Calculated properties

HSE06 run on PdCoO₂ delafossite, +2% strain along [0001], no Poisson relaxation finished: theoretical band gap = 0.00 eV [observed: unstrained PdCoO2 (R-3m): band gap = 0 eV (a metal, no gap)]
vdW-DF3-opt1 run on Ba₄Pt₂AuZn (space group P-6m2, No. 187) finished: theoretical band gap = 0.00 eV
HSE06 run on Cs₂MgCdAs₂ (space group P-4m2, No. 115) finished: theoretical band gap = 1.28 eV
HSE06 run on CsBiMgTe3 (space group P21/m) finished: theoretical band gap = 1.98 eV
r²SCAN+rVV10 run on Ba₃ScUS₆ (space group R-3c, No. 167) finished: theoretical band gap = 0.05 eV
LDA run on Ge₅Se₆ (space group R-3m, No. 166) finished: theoretical band gap = 0.00 eV
mBEEF run on NbTiMn₄ (space group F-43m, No. 216) (remark: doubtful) finished: theoretical band gap = 0.00 eV
HSE06 run on Zn2SnSe4 (space group I-42m) finished: theoretical band gap = 1.95 eV
HSE06 run on LiCdVF₆ (space group P-31c, No. 163) finished: theoretical band gap = 3.70 eV
HSE06+D3(BJ) run on KCl₂ (space group C2/m, No. 12) finished: theoretical band gap = 3.86 eV
HSE06 run on NaPu₂F₇ (space group R-3m, No. 166) finished: theoretical band gap = 3.83 eV
HSE06+D3 run on In₂Br₄ICl (space group Cm, No. 8), with the lattice vectors of Sc₂Br₄ICl finished: theoretical band gap = 3.49 eV
r2SCAN run on AgAu₂Zn (space group P4/mmm, No. 123) finished: theoretical band gap = 0.00 eV
HISS run on Li₂Al (space group Cmmm, No. 65) finished: theoretical band gap = 0.00 eV
r2SCAN run on Y₃Rh₂Ag (space group P4/mmm, No. 123), with the lattice vectors of Sc₃Rh₂Ag finished: theoretical band gap = 0.00 eV
HISS run on CsYS2 (space group P63/mmc) finished: theoretical band gap = 3.61 eV
GW (G0W0@r²SCAN) run on monoclinic GeP finished: theoretical band gap = 1.21 eV [observed: band gap = 0.9 eV]
optB88-vdW run on Nb₃Ga₂ (space group P4/mbm, No. 127) finished: theoretical band gap = 0.00 eV
HSE06 run on La2Ni3Sb4 (space group P-4m2) finished: theoretical band gap = 0.00 eV
r²SCAN+rVV10 run on Cs₂Au (space group R-3m, No. 166) finished: theoretical band gap = 0.00 eV
evGW@r²SCAN run on InAl₅P₂As₄ (space group Cm, No. 8), with the lattice vectors of InAl₅P₂Sb₄ finished: theoretical band gap = 1.49 eV
HSE06 run on Pb₅ZrTi₄O₁₅ (space group Cmm2, No. 35) finished: theoretical band gap = 3.21 eV
HSE06 run on Sr₂ZnPtO₆ (space group P2₁/c, No. 14) finished: theoretical band gap = 0.52 eV
HSE06 run on Cs₃B₆H₁₂Se₄Br (space group P6₃mc, No. 186) finished: theoretical band gap = 5.62 eV